DFT results

compound	symmetry	case	experiment	method	isotropically averaged linear thermal expansion coefficient (TEC) at room temperature [ppm/°C]	macroscopic Grüneisen parameter at room temperature	isobaric heat capacity at room temperature [J/(mol K)]	entropy S at T = 298.15 K [J/(mol K)]
CdTe	-	-	linear thermal expansion coefficient 5.1 10⁻⁶/K (zincblende, 300 K), Grüneisen parameter -0.85 (zincblende, low-temperature limit, from thermal expansion), heat capacity 50.2 J/(mol K) (298 K, experimental value from handbooks), standard entropy 100.4 J/(mol K) (298 K)	GGA-PBEsol	5.081	0.541	48.80	94.82
Sc3AlIr4	Im-3m	-	-	GGA-PBEsol	7.692	1.849	186.72	241.68
ordered Mg0.75Cd0.25Se	P-43m	-	-	GGA-PBEsol	4.376	0.444	46.60	71.26
ScBiAl2O6	R3	-	-	PET-OMAD-S (machine-learned potential)	5.322	0.873	187.9	172.0
Al	-	-	linear thermal expansion coefficient 23 10⁻⁶/K (344 K), Grüneisen parameter 2.22 (298 K, from compiled expansion), heat capacity 5.82 cal/(mol K) (face-centered cubic), standard entropy 28.3 J/(mol K) (298.15 K, evaluated compilation)	GGA-PBEsol	19.70	2.046	23.89	26.98
TaAs	I41md	-	-	r²SCAN	6.074	1.532	46.82	61.06
Ca2Mg3CdSb4	Cm	-	-	PET-OMAD-S (machine-learned potential)	16.45	1.406	243.3	386.5
Pt4Al7Sn	P-43m	-	-	GGA-PBEsol	8.559	1.627	281.4	369.2
YTiB4	Pmmm	-	-	r²SCAN	6.152	1.369	100.56	76.38
chalcopyrite AgGaTe2	-	-	linear thermal expansion coefficient 9.12 10⁻⁶/K (chalcopyrite, 301 K, average over axes, X-ray powder diffraction), standard entropy 186.8 J/(mol K) (298 K, EMF)	GGA-PBEsol	6.489	0.710	96.96	177.44
CuAu-type CuInSe2	-	-	CuInSe2 (I-42d): linear thermal expansion coefficient 6.6 10⁻⁶/K, standard entropy 158.2 J/(mol K) (298.15 K, adiabatic calorimetry)	r²SCAN	8.201	0.956	96.32	158.76
GaAlSe3	Cc	-	-	PET-OMAD-S (machine-learned potential)	12.65	0.730	116.35	174.00
half-Heusler TiNiGe	-	-	-	PET-OMAD-S (machine-learned potential)	8.696	1.495	68.67	78.39
CoRhSi4	P4/mmm	-	-	PET-OMAD-S (machine-learned potential)	8.393	1.642	130.50	132.96
A15 Mo3Ge	Pm-3n	-	-	r²SCAN	6.388	1.880	94.56	114.08
pyrite-type MgSe2	-	-	-	PET-OMAD-S (machine-learned potential)	13.54	1.180	71.25	103.53
Nb6RhPt	Pm-3	-	-	GGA-PBEsol	6.064	1.674	196.72	276.32
RhF3	R-3c	-	-	r²SCAN	10.98	0.802	79.40	79.28
HfIn3N4	Pm-3m	-	-	PET-OMAD-S (machine-learned potential)	14.84	2.878	177.92	202.96
YScS2	P4/mmm	-	-	PET-OMAD-S (machine-learned potential)	10.92	1.626	91.84	111.20
rock-salt CaSe	Fm-3m	-	heat capacity 48.1 J/(mol K) (B1, 298.15 K), standard entropy 67 J/(mol K) (B1, 298.15 K)	PET-OMAD-S (machine-learned potential)	15.17	1.407	48.56	70.66
Y3ScS4	Pm-3m	-	-	PET-OMAD-S (machine-learned potential)	10.57	1.666	184.48	229.36
FeSi	Pm-3m	at 12 GPa	FeSi (P213) at ambient pressure: linear thermal expansion coefficient 13 10⁻⁶/K (298 K), heat capacity 49.8 J/(mol K) (298 K), standard entropy 11 cal/(mol K) (298 K)	GGA-PBEsol	7.159	1.945	41.42	35.36
Ni3PdO4	Fmmm	-	-	GGA-PBEsol	5.442	1.042	150.64	141.20